Computed values

Task: estimate the r2SCAN result for Ti₂CoIr₂CuIn₂ (#115).
Answer: resistivity times mean free path along worst axis 15.2 ×10⁻¹⁶ Ω m²

Task: estimate the r2SCAN result for BaZn₂O₃ (#71).
Answer: electron Frohlich coupling 1.70, electron polaron binding 95 meV, electron polaron mass 0.45 m_e, hole Frohlich coupling 3.56 and hole polaron binding 202 meV

Q: What does r²SCAN+U give for the (101) surface of La₂MoO₅ (#87) (outermost layer O, subsurface LaO, from the bulk band edges)?
A: The surface electron affinity is 3.30 eV.

Task: estimate the PBEsol result for Co₂Fe₃ (#12) (+2.4% biaxial strain in the (001) plane, other dimensions held).
Answer: calculated band gap 0.00 eV

Task: estimate the r²SCAN+rVV10 result for Ga₂ZrI₄Br₂ (#12).
Answer: field gradient Vzz (Ga) 2.82 ×10²¹ V/m², field gradient's asymmetry (Ga) 0.40, quadrupole coupling size (Ga) 11.7 MHz, highest NQR line (Ga) 5.99 MHz, field gradient Vzz (Zr) -4.42 ×10²¹ V/m² and field gradient's asymmetry (Zr) 0.18

Task: estimate the r2SCAN result for orthorhombic CaHfO3 (Pnma).
Answer: mean phonon frequency (Ca) 210 cm-1, mean phonon frequency (Hf) 164 cm-1 and mean phonon frequency (O) 413 cm-1

Task: estimate the HSE06 result for MgPb₃Sn₂S₆ (#156).
Answer: calculated band gap 0.32 eV

Q: What does r²SCAN with spin–orbit coupling give for p-type carriers in BaZr₂O₅ (#12)?
A: The Seebeck coefficient at 600 K (doping 1e+18 per cm³) is 725 μV/K, the Seebeck coefficient at 600 K (doping 1e+19 per cm³) is 527 μV/K, the Seebeck coefficient at 600 K (doping 1e+20 per cm³) is 329 μV/K and the Seebeck coefficient at 600 K (doping 1e+21 per cm³) is 144 μV/K.

Q: What does r2SCAN give for K₆RhF₁₂ (#2)?
A: The field gradient Vzz (Rh) is -25.4 ×10²¹ V/m² and the field gradient's asymmetry (Rh) is 0.07.

Task: estimate the r2SCAN result for Sr2Ru2BP2 (C2/m).
Answer: elastic constant (C46) -1.1 GPa

Q: What does r²SCAN+U give for LiPbMoF6 (P-31c)?
A: The net magnetic moment is 0.33 μB/atom.

Q: What does r2SCAN give for NaRhGeO₄ (#74)?
A: The elastic constant (C44) is 89.3 GPa, the elastic constant (C55) is 95.1 GPa and the elastic constant (C66) is 39.6 GPa.

Q: What does r2SCAN give for VCr₃Pd₁₂ (#123)?
A: The volume is 14.7 Å³/atom.

Q: What does HSE06 give for C₁₀H₁₈Cl₃EuN₂O₅ (#2)?
A: The calculated band gap is 2.05 eV.

Q: What does N12 give for MgCuAlTe₃ (#8)?
A: The mean electron effective mass is 0.15 m_e.

Task: estimate the r²SCAN shifted to the HSE06 gap result for BiScO₃ (#14).
Answer: refractive index at long wavelengths 2.25, electronic permittivity 5.05, refractive index at 589 nm 2.32, birefringence at long wavelengths 0.064, birefringence at 589 nm 0.071 and Abbe number 22

Task: estimate the r²SCAN+rVV10 result for TlHS₄ (#2).
Answer: electron mass within layers 0.87 m_e, electron density of states mass 0.92 m_e, effective density of conduction states at 300 K 2.2e+19 per cm³, distance to the next conduction band 0.84 eV, hole mass 1.6 m_e and hole mass within layers 1.7 m_e

Task: estimate the r²SCAN+D3(BJ)-ATM+SOC result for orthorhombic Bi₂SiO₅ (#36) (-3% uniaxial strain along [100]).
Answer: volume 13.6 Å³/atom

Task: estimate the HSE06 result for Ca₂ZnO₂Br₂ (#139).
Answer: calculated least direct gap 4.46 eV and calculated band gap with spin-orbit coupling 3.43 eV

Task: estimate the r²SCAN+rVV10 result for clinopyroxene MgGeO₃.
Answer: density 4.47 g/cm³, energy above competing phases 11 meV/atom and cohesive energy 5.27 eV/atom
In the lab, MgGeO3 (ilmenite, R-3) shows a density of 4.97 g/cm³.

Q: What does r2SCAN give for Sr₄GeSiB₄O₁₄ (#1)?
A: The shear modulus is 61 GPa and the Young's modulus is 153 GPa.

Task: estimate the B3LYP result for Te substituting for Nb in tetragonal YNbO4 (I41/a) (10% Te).
Answer: calculated widest gap near the Fermi level 2.195 eV, calculated gap between filled and empty levels 1.921 eV, net spin moment of the cell 1 μB and largest spin moment on one atom 0.167 μB
Experimentally, undoped YNbO4 (C2/c) has a band gap of 4.4 eV (transmittance).

Q: What does r2SCAN give for LuCuW₂O₈ (#13)?
A: The electron Frohlich coupling is 3.39, the electron polaron binding is 169 meV, the electron polaron mass is 7.9 m_e, the hole Frohlich coupling is 3.10, the hole polaron binding is 153 meV and the hole polaron mass is 5.3 m_e.

Q: What does r2SCAN give for the (112̄) surface of titanite-type CaAlTaO₅ (outermost layer O, subsurface O and CaAlO, from the bulk band edges)?
A: The surface electron affinity is 3.48 eV.

Q: What does r²SCAN+U give for MgInCrO4 (P4122)?
A: The hole mass (in the ab plane) is 16 m_e and the hole mass (along c) is 18 m_e.

Q: What does r2SCAN give for Sr₂GdRuO₆ (#12)?
A: The gap slope with pressure is -6.3 meV/GPa, the calculated gap slope with log volume is 0.92 eV, the calculated least direct gap slope with log volume is 1.11 eV, the log moment slope with log volume is 0.07 and the hydrostatic bulk modulus is 146 GPa.

Task: estimate the r2SCAN result for HfZn₁₂ (#139).
Answer: calculated band gap with spin-orbit coupling 0.00 eV

Q: What does r²SCAN+SOC give for the (101) surface of Nb₅WMo₄ (#123) (12.5 Å film)?
A: The surface energy is 3.23 J/m2.

Task: estimate the G₀W₀@r²SCAN result for Pd₃Bi₂Te₂ (#12).
Answer: lifetime of electrons at 2 eV by G0W0 7.2 fs, inelastic mean free path of electrons at 2 eV by G0W0 2.9 nm, inelastic mean free path of electrons at 5 eV by G0W0 1.89 nm, lifetime of holes at 2 eV by G0W0 9.7 fs and inelastic mean free path of holes at 2 eV by G0W0 2.0 nm

Task: estimate the HSE06 result for Se substituting for N in pyrite-type GeN2 (Pa-3) (1 in 16).
Answer: calculated widest gap near the Fermi level 2.172 eV and calculated gap between filled and empty levels 0.000 eV

Task: estimate the r²SCAN+U result for Cs₂RbCeCl₆ (#225).
Answer: other spins edge below the valence band top 2.47 eV and other spins edge above the conduction band bottom 0.83 eV

Task: estimate the r2SCAN result for the (010) surface of Cu₃Ga₂(SeO₃)₆ (#14) (outermost layer half a layer of O, subsurface Se (out of Se₂O), O, O (out of 4 O), 2 Ga (out of CuGa₂) and 4 O, from the bulk band edges).
Answer: surface ionization energy 6.97 eV